DFT results

compound	symmetry	system	theory	result	experiment
Ca1 Ge1 Ni2	Pmmn, No. 59	-	r2SCAN	ħω_p (intraband, unscreened) 4.16 eV; lowest principal unscreened plasma frequency 1.38 eV; lowest plasmon energy 13.54 eV; localised surface plasmon Q factor (−ε$_{1}$/ε$_{2}$) for 633 nm light 0.09; α$_{s}$ (opaque sample) 44 %; visible transmittance T$_{vis}$ at a film thickness of 10 nm 33 %	-
ordered IrGa$_{0.5}$Al$_{0.5}$	P4/mmm, No. 123	-	r2SCAN	L* 72; colour parameter a* 2; CIELAB b* 3; chroma in the CIE L*a*b* colour space 4	-
Mn1 Mo1 P1	Pnma, No. 62	-	r2SCAN	V/N 12.7 Å^3/atom	-
Ti2In	I4/mmm	-	r2SCAN	E$_{f}$ -0.23 eV atom⁻¹	-
Ge1 Sc1 Te1	P4/nmm, No. 129	-	r2SCAN	bulk modulus K 66 GPa	-
N1 O2 Sn1 Y1	P6$_{3}$cm, No. 185	-	r2SCAN	O 2p orbital occupancy per atom 5.0; occupied O 2p band center relative to the valence band maximum -2.04 eV; N 2p orbital occupancy per atom 4.3; occupied N 2p band center relative to the valence band maximum -1.90 eV	-
BaCrS2	P4/nmm	-	r2SCAN	α$_{s}$ (opaque sample) 76 %; visible transmittance T$_{vis}$ at a film thickness of 10 nm 79 %; width of the energy range where the principal components of Re ε differ in sign 0.00 eV; average imaginary part of the interband relative permittivity (800–2500 nm) 5.7	-
Ca2 O6 Pt1 Pu1	C2/m, No. 12	-	r2SCAN	magnetization M 0.00 μB per atom	-
Eu2Co(SO4)2(TeO3)2	P-1	-	r2SCAN+U	magnetization M 0.71 μB per atom	-
NaCaP	P4/nmm	-	PET-MAD-S 1.6 (machine-learned potential)	V/N 22.9 Å^3/atom	-
Ge2 Pd2 Sr1	I4/mmm, No. 139	-	AM05	calculated band gap E$_{g}$ 0.00 eV	band gap = 0 eV (a metal, no gap)
Ru1 Se1 Sn1	P2$_{1}$/c, No. 14	-	r2SCAN	elastic tensor component C$_{46}$ -6.0 GPa	-
Ba3 P3 Sn1	P2$_{1}$/c, No. 14	(100) slab, terminated by Ba over SnP, from the bulk band edges	r2SCAN+rVV10	surface ionization potential (IP) 3.10 eV	-
Br2 Cl2 O1 Rb1 Ta1	C2, No. 5	-	r2SCAN+rVV10	modulus of the tantalum nuclear quadrupole coupling e²Qq/h 3931 MHz; highest ν$_{NQR}$(Ta) 841 MHz; electric field gradient V$_{zz}$ at O -0.83 ×10²¹ V/m²; electric field gradient asymmetry η at the oxygen nucleus 0.85; modulus of the oxygen nuclear quadrupole coupling e²Qq/h 0.512 MHz; highest ν$_{NQR}$(O) 0.139 MHz	-
Cu1 Fe1 Ho1 O5 Sr1	P4mm, No. 99	-	r2SCAN+U	E$_{f}$ -2.51 eV atom⁻¹	-
Bi2Te2O5(TeO3)2	P21/c	(001) surface, ending in O over half a plane of Te4O2 and O	r2SCAN	surface energy σ 0.24 J m⁻²	-